First-principles data

1. cubic Al2Pd [Fm-3m]: r2SCAN lowest zone-center optical phonon frequency (negative if imaginary) 242.6 cm⁻¹, average linear thermal expansion coefficient at room temperature 9.525 ppm/°C, Gruneisen gamma at room temperature 1.555, heat capacity at constant pressure (300 K) 69.96 J/(mol K), entropy at 298.15 K 85.59 J/(mol K)
2. tetragonal Al2IrNb [P4/mmm]: PBEsol lowest zone-center optical phonon frequency (negative if imaginary) 129.9 cm⁻¹, average linear thermal expansion coefficient at room temperature 7.587 ppm/°C, Gruneisen gamma at room temperature 1.697, heat capacity at constant pressure (300 K) 90.80 J/(mol K), entropy at 298.15 K 105.92 J/(mol K)
3. orthorhombic In3NPAs [Imm2]: r2SCAN lowest zone-center optical phonon frequency (negative if imaginary) 50.08 cm⁻¹, average linear thermal expansion coefficient at room temperature 4.715 ppm/°C, Gruneisen gamma at room temperature 0.685, heat capacity at constant pressure (300 K) 134.76 J/(mol K), entropy at 298.15 K 192.06 J/(mol K)
4. EuGe2-type calcium disilicide (CaSi2): PET-OMAD-S (machine-learned potential) lowest zone-center optical phonon frequency (negative if imaginary) 186.5 cm⁻¹, average linear thermal expansion coefficient at room temperature 13.29 ppm/°C, Gruneisen gamma at room temperature 1.144, heat capacity at constant pressure (300 K) 67.50 J/(mol K), entropy at 298.15 K 83.82 J/(mol K)
5. orthorhombic gallium orthoarsenate (GaAsO4) [Cmmm]: r2SCAN lowest zone-center optical phonon frequency (negative if imaginary) 142.0 cm⁻¹, average linear thermal expansion coefficient at room temperature 6.748 ppm/°C, Gruneisen gamma at room temperature 1.407, heat capacity at constant pressure (300 K) 103.92 J/(mol K), entropy at 298.15 K 87.06 J/(mol K); vs observed: GaAsO4 (P3121): heat capacity = 118.26 J/(mol K) (298 K)
6. monoclinic aluminium niobate (AlNbO4) [C2/m]: r2SCAN lowest zone-center optical phonon frequency (negative if imaginary) 125.5 cm⁻¹, average linear thermal expansion coefficient at room temperature 3.127 ppm/°C, Gruneisen gamma at room temperature 0.742, heat capacity at constant pressure (300 K) 104.40 J/(mol K), entropy at 298.15 K 87.78 J/(mol K); vs observed: heat capacity = 98.88 J/(mol K) (polycrystal, 273 K, DSC)
7. cubic Al2CoRh [Fm-3m]: PBEsol lowest zone-center optical phonon frequency (negative if imaginary) 220.1 cm⁻¹, average linear thermal expansion coefficient at room temperature 8.972 ppm/°C, Gruneisen gamma at room temperature 1.820, heat capacity at constant pressure (300 K) 89.72 J/(mol K), entropy at 298.15 K 94.12 J/(mol K)
8. MgYAuAg [F-43m]: PET-OMAD-S (machine-learned potential) lowest zone-center optical phonon frequency (negative if imaginary) 68.72 cm⁻¹, average linear thermal expansion coefficient at room temperature 16.51 ppm/°C, Gruneisen gamma at room temperature 1.994, heat capacity at constant pressure (300 K) 99.08 J/(mol K), entropy at 298.15 K 171.88 J/(mol K)